Computed values

When F9 Ni1 Ti2 in P-3m1 is calculated with CHGNet 0.3.0 (machine-learned potential) (remark: without LO-TO splitting), the highest optical phonon frequency at Γ is 636 cm⁻¹.
When Na1 Nb1 S3 in Amm2 is calculated with PET-OMAD-S (machine-learned potential) (remark: without LO-TO splitting), the highest optical phonon frequency at Γ is 429 cm⁻¹.
When Dy1 Na1 S2 in R-3m ((11-20) in-plane biaxial strain of +2%) is calculated with MACE-MPA-0 (machine-learned potential) (remark: without LO-TO splitting), the highest optical phonon frequency at Γ is 258 cm⁻¹.
When AlN (F-43m) is measured, the highest zone-centre phonon is 646 cm⁻¹ (film, infrared spectroscopic ellipsometry). When wurtzite aluminium nitride is calculated with revPBE (remark: without LO-TO splitting), the highest optical phonon frequency at Γ is 697 cm⁻¹.
We ran SevenNet-l3i5 (machine-learned potential) on NbIr5Ga4 in P4/mmm (remark: without LO-TO splitting) and found that its highest optical phonon frequency at Γ is 277 cm⁻¹.
When CsAuCl₄ (cesium tetrachloroaurate(III)) in C2/c is calculated with r2SCAN+rVV10 (remark: without LO-TO splitting), the highest optical phonon frequency at Γ is 354 cm⁻¹.
When Ce1 K3 Se6 Y2 in C2/m is calculated with r2SCAN+rVV10 (remark: without LO-TO splitting), the highest optical phonon frequency at Γ is 202 cm⁻¹.